First-principles data

[PET-MAD-S 1.6 (machine-learned potential)] TiO2 (Pna21), on the lattice of GeO2 (remark: without LO-TO splitting): highest Γ-point phonon frequency = 909 1/cm; vs lab value: unstrained TiO2 (rutile, P42/mnm): highest zone-centre phonon 826 cm⁻¹ (Raman)
[DFT-r2SCAN] BaYAlTiO6 (Cm): formation energy from the elements = -3.46 eV atom⁻¹